PBEsol run on CuZnHgBSe4 (space group I-4) finished: calculated band gap = 0.29 eV
r2SCAN run on NiIrZnSn (space group F-43m) finished: calculated band gap = 0.00 eV
HSE06 run on In3Ga2Al2P7 (space group I-4m2) finished: calculated band gap = 2.07 eV
HSE06 run on WFe3 (space group P4/mmm) finished: calculated band gap = 0.00 eV
HSE06 run on Sr9Cu2Cd4O14 (space group C2/m) finished: calculated band gap = 2.87 eV
v2-sregTM run on ScAl3BN5 (space group Cm) finished: calculated band gap = 2.42 eV
r2SCAN-L run on In2Se (space group C2/m) finished: calculated band gap = 0.00 eV
PBEsol run on quadruple perovskite Cs4CdBi2Cl12 finished: calculated band gap = 2.78 eV; vs experimental value: optical gap = 3.2 eV (powder, diffuse reflectance)
HSE06 run on CaSiO3 (space group Pbca) finished: calculated band gap = 6.56 eV
HSE06 run on Cu2ZnSiTe2S2 (space group P1) finished: calculated band gap = 2.08 eV
r2SCAN run on Ca3GaAs3 (space group Pnma) finished: calculated band gap = 0.74 eV
PBEsol run on Ti6ReN4 (space group I4/mmm) finished: calculated band gap = 0.00 eV
HSE06 run on Sc2SnTe4 (space group Pnma) finished: calculated band gap = 1.11 eV
HSE06 run on Ca2Al4Si5O18 (space group Cccm) finished: calculated band gap = 6.52 eV
r2SCAN run on EuPtIn4 (space group Cmcm) finished: calculated band gap = 0.00 eV
HSE06 run on Rb3SbSe4 (space group I-43m) finished: calculated band gap = 2.57 eV
HSE06 run on Pb3STe2 (space group P-3m1) finished: calculated band gap = 1.02 eV
HSE06 run on Sr3CuMnO6 (space group C2/c) finished: calculated band gap = 3.63 eV
evGW0@r2SCAN run on Al3ScO6 (space group R-3) finished: calculated band gap = 7.11 eV
r2SCAN+rVV10 run on Ag2MnSnTe4 (space group Pmn21) finished: calculated band gap = 0.51 eV
HSE06 run on Na4Ca2SnP4 (space group Cc) finished: calculated band gap = 1.56 eV
HSE06 run on MnMoO4 (space group I-4) finished: calculated band gap = 4.32 eV
PBEsol run on Ag3Cu2Al3 (space group R3m) finished: calculated band gap = 0.00 eV
GW (G0W0 from r2SCAN) run on ScAlCO (space group R-3m) finished: calculated band gap = 1.54 eV
HSE06 run on ordered Cd0.2Zn0.8S0.4Te0.6 (space group Cm), (010) slab, film thickness 6.2 Å finished: calculated band gap = 2.78 eV
HSE06 run on BiI3-type AmI3 finished: calculated band gap = 1.11 eV
r2SCAN run on tetragonal rutile SnO2, [001], [110] shear strain component = +3% finished: calculated band gap = 1.73 eV; vs experimental value: unstrained SnO2 (rutile, P42/mnm): band gap = 3.8 eV (powder, UV-vis-NIR diffuse reflectance)
HSE06 run on ordered Na0.75Li0.25NO3 (space group R32) finished: calculated band gap = 5.02 eV
r2SCAN+rVV10 run on PuMgSbI (space group R-3m) finished: calculated band gap = 0.00 eV
r2SCAN run on Ba2MgReN4 (space group P21/m) finished: calculated band gap = 0.00 eV
r2SCAN run on Zr2TaGa2 (space group P4/mbm) finished: calculated band gap = 0.00 eV
HSE06 run on Rb2NaAl3F12 (space group P21/m) finished: calculated band gap = 9.35 eV